{"formula": "vanadium bismuth oxide (VBiO5)", "sg": "#15", "xc": "DFT-r2SCAN", "theoretical lowest direct band-gap energy E_dir [eV]": 1.314}
{"formula": "gold chloride (AuCl3)", "sg": "#14", "case": "-1.5% uniaxial strain along [100]", "xc": "GW (G₀W₀@r2SCAN)", "theoretical lowest direct band-gap energy E_dir [eV]": 3.652}
{"formula": "rhombohedral BN", "case": "at 1.5 GPa", "xc": "r2SCAN+rVV10", "theoretical lowest direct band-gap energy E_dir [eV]": 5.339, "experiment": "BN (hexagonal (h-BN), P63/mmc): smallest direct gap 6.45 eV (film, doped, 300 K, photocurrent excitation spectroscopy)"}
{"formula": "lonsdaleite Si", "case": "+2% biaxial strain in the (11-20) plane, other dimensions held", "xc": "QSGW", "theoretical lowest direct band-gap energy E_dir [eV]": 1.721, "experiment": "unstrained Si (diamond structure, Fd-3m): smallest direct gap 3.35 eV (at Gamma point)"}